Formula; Space group; System; Functional; Remark; Result; measured
tetradymite-type Bi2Te2Se; -; Se interstitial, defect formation energy minimized over growth conditions; r2SCAN+rVV10 with HSE06 band edges; further charges may be stable; E_form (E_F at midgap) 1.63 eV; -
Bi2 Fr2 Pb1; C2/m, monoclinic; -; r2SCAN+rVV10; -; DOS at the Fermi level 0.055 per eV per atom; -
La1 Mn1 Nb1 O6 Sr1; Pc, monoclinic; -; HSE06; -; largest magnitude of the magnetisation integrated over one Mn-centred atomic sphere 4.22 μ_B; -
La1 O19 Ta7; P-6c2, hexagonal; -; r2SCAN; -; "high-frequency dielectric constant 5.12; ionic dielectric constant 33.9; refractive index (RI) 2.26; Δn 0.070; reflectance in the transparent region below the gap 0.150; electronic polarisability 46.7 Å³ per formula unit"; -
Ba1 H1 In1 Pb1; P3m1, trigonal; -; r2SCAN+rVV10; -; "average volume of barium atoms by Bader partitioning 29.1 Å^3; average volume of indium atoms by Bader partitioning 27.4 Å^3; average volume of lead atoms by Bader partitioning 41.0 Å^3; average volume of hydrogen atoms by Bader partitioning 10.6 Å^3"; -
BeGe2P2; C2; -; r2SCAN+rVV10; -; "mass per unit volume 3.91 g/cm³; energy above the convex hull of competing phases 26 meV atom⁻¹; atomisation energy per atom 4.07 eV/atom"; -
Mg2HgZn3Te6; P3m1; Br substituting for Te (site 1 of 6), 1 in 18; HSE06; -; "theoretical widest gap in the density of states around E_F 0.825 eV; theoretical HOMO-LUMO energy gap ΔE_HL 0.000 eV"; -
Cs2SnS3; C2/m; -; r2SCAN+rVV10; -; "vibrational contribution to the free energy at 50 K 24 meV atom⁻¹; vibrational contribution to the free energy at 100 K 16 meV atom⁻¹; vibrational contribution to the free energy at 200 K -13 meV atom⁻¹; vibrational contribution to the free energy at 298 K -52 meV atom⁻¹; vibrational contribution to the free energy at 600 K -218 meV atom⁻¹; vibrational contribution to the free energy at 1000 K -496 meV atom⁻¹"; -
Be1 Cd1 Te2; Cm, monoclinic; -; HSE06; -; "theoretical lowest direct bandgap 2.48 eV; theoretical SOC-corrected band gap 2.26 eV; theoretical direct band gap with SOC 2.26 eV"; -
Cd2 Mg1 Te4 Zn1; Pm, monoclinic; -; LDA+U; -; "polycrystalline longitudinal sound velocity 3.482 km s⁻¹; speed of sound (shear waves, polycrystal) 1.694 km s⁻¹; Debye characteristic temperature from elastic data 179.9 K"; -
orthorhombic Hf3AlN(010)/tetragonal Ca4As2O(001) interface; -; -; r2SCAN+rVV10 with HSE06 band edges; this method failed a lab check: a barrier's change between two metals on one substrate; "Schottky barrier to the conduction band 0.06 eV; Schottky barrier to the valence band 1.80 eV"; -
cubic Mo3Ga(110) grown on orthorhombic Sr3GeO(100); -; -; r2SCAN+rVV10; this method failed a lab check: work of separation; work of separation 2.15 J/m2; -
H2 O6 Se2 Sr1; P-1, triclinic; hole carriers; HSE06 + SOC; -; "Seebeck coefficient S at T = 300 K and doping concentration 1e+18 cm⁻³ 627 μV K⁻¹; Seebeck coefficient S at T = 300 K and doping concentration 1e+19 cm⁻³ 430 μV K⁻¹; Seebeck coefficient S at T = 300 K and doping concentration 1e+20 cm⁻³ 237 μV K⁻¹; Seebeck coefficient S at T = 300 K and doping concentration 1e+21 cm⁻³ 81 μV K⁻¹"; -
Au1 K3 Se2; R-3c, rhombohedral; -; r2SCAN+rVV10; -; "formation energy relative to the convex hull 0.0 meV atom⁻¹; atomisation energy per atom 3.09 eV/atom; mass per unit volume 3.85 g/cm³; formation energy per atom including spin-orbit coupling -1.089 eV/atom"; -
Li1 Nd1 O6 Ti2; Pmc2_1, orthorhombic; -; r2SCAN; -; "n-type DOS effective mass 7.3 m_e; conduction-band effective DOS at 300 K 4.9e+20 cm^-3; CB1–CB2 separation 0.00 eV; valence-band hole effective mass 5.0 m_e; hole DOS mass m_dh 8.6 m_e; effective density of states at the valence band edge at 300 K 6.4e+20 cm^-3"; -
Rh3Zn; Cmmm; -; r2SCAN; -; "average volume of rhodium atoms by Bader partitioning 14.7 Å^3; average volume of zinc atoms by Bader partitioning 10.5 Å^3"; -
Ge1 La2 Pd6; R-3m, rhombohedral; -; r2SCAN; -; "La-5d N(E_F) per eV per La atom 0.53; La-4f N(E_F) per eV per La atom 0.052; Pd-4d N(E_F) per eV per Pd atom 0.17; Ge-4s N(E_F) per eV per Ge atom 0.048; Ge-4p N(E_F) per eV per Ge atom 0.47"; -
Li2 Se6 Sn3 U1; C2/m, monoclinic; -; r2SCAN+rVV10; -; total magnetic moment per atom 0.00 Bohr magnetons per atom; -
Pt6Cu5Si; Immm; -; r2SCAN; -; "average Pt Bader charge -0.56 e; average Cu Bader charge 0.39 e; average Si Bader charge 1.43 e"; -
La4PSe3; I4/mmm; -; r2SCAN+rVV10; -; "unscreened free-carrier plasma energy ħω_p 4.66 eV; unscreened plasma energy (minimum over polarisation directions) 4.10 eV; lowest volume plasmon energy E_p 1.81 eV; width of the transparent region above the plasmon frequency 0.00 eV; percentage of solar radiation absorbed by an opaque slab 51 %; daylight transmittance of a 10 nm film 74 %"; -
C1 Ge2 Pb5; I-42m, tetragonal; -; PET-MAD-S 1.6 (machine-learned potential); -; "elastic tensor component C44 24.59 GPa; highest zone-center phonon frequency of the computed cell 461.4 cm-1; ν (Hill average) 0.316; polycrystalline longitudinal sound velocity 3.040 km s⁻¹; speed of sound (shear waves, polycrystal) 1.576 km s⁻¹; Debye characteristic temperature from elastic data 168.7 K"; -
B11 TiAu; -; -; PBEsol; -; volume 16.4 Å³/atom; TiAu (Pm-3m): volume 17.23 Å³/atom (diffraction)
Ag1 Ba2 Mo1 O6; C2/m, monoclinic; -; HSE06; -; "largest magnitude of the magnetisation integrated over one Ag-centred atomic sphere 0.49 μ_B; largest magnitude of the magnetisation integrated over one O-centred atomic sphere 0.10 μ_B"; -
Ga1 Rh1 Ru1 Sc1; F-43m, cubic; -; MS0; -; heat of formation -0.76 eV/atom; -